Computed values

| crystal | symmetry | case | measured | theory | calculated band gap [eV] |
|---|---|---|---|---|---|
| Rb6OTe2 | #225 | on the lattice of Cs6OTe2 | - | r2SCAN+D3(BJ)-ATM | 1.6 |
| CaPt4As6 | #15 | - | - | r2SCAN meta-GGA | 0.2 |
| Ta5Pd | #65 | - | - | r2SCAN meta-GGA | 0.0 |
| Ag2SiSn | P4/mmm | on the lattice of Ag2GaSn | - | DFT-LDA | 0.0 |
| ordered AgGaTe0.5Se1.5 | #5 | - | - | GW (G₀W₀@r2SCAN) | 1.4 |
| C5H2F4N2 | #14 | - | - | HSE06 hybrid DFT | 4.9 |
| RhSn10Ge4SbO32 | #42 | - | - | HSE06 hybrid DFT | 1.9 |
| HfZr4C4 | I4/m | (100) surface, 11.1 Å film | - | HSE06 hybrid DFT | 0.0 |
| Ta2Pt4Ni3 | #12 | (001) surface plane, 15.1 Å film | - | SG4 | 0.0 |
| CuHgMn2O6 | #2 | - | - | HSEsol | 2.6 |
| 1T-palladium disulfide | - | - | PdS2 (Pbca): band gap = 0.8 eV (powder, upper end of quoted experimental range 0.7-0.8 eV) | HSE06+D3(BJ) | 0.0 |
| CrH2Cl6 | #15 | - | - | HSE06 hybrid DFT | 1.1 |
| SrIn5 | #191 | (10-10) surface plane, 9.0 Å film | - | HSEsol | 0.0 |
| Ge2SeTe | Pmn21 | +2.4% biaxial strain in the (010) plane, other dimensions held | - | GLLB-SC | 1.2 |
| LaAuOS | #4 | - | - | HSE06 hybrid DFT | 3.2 |
| CsLaFe4P4 | #123 | - | - | HSE06 hybrid DFT | 0.0 |
| PbSnS2 | #11 | - | PbSnS2 (Pnma): optical gap = 1.05 eV | evGW@r2SCAN | 1.1 |
| ordered Ta0.5Nb0.5Mo6 | #148 | - | - | HSE06 hybrid DFT | 0.0 |
| NiMn2Te3 | #11 | - | - | HSE06 hybrid DFT | 0.0 |
| tetragonal Ru2Ge3 | - | on the r2SCAN structure | band gap = 0.34 eV (high-temperature, thermal gap) | r2SCANh | 0.9 |
| Sr4Bi2O | #107 | - | - | DFT-LDA | 0.8 |
| Cu2GaBS4 | #82 | - | - | DD-r2SCANH with spin-orbit coupling | 3.1 |
| Ca2Cd2AsS2Cl | #44 | - | - | DFT-LDA | 0.3 |
| P2S2Se | #71 | - | - | HSE06 hybrid DFT | 0.0 |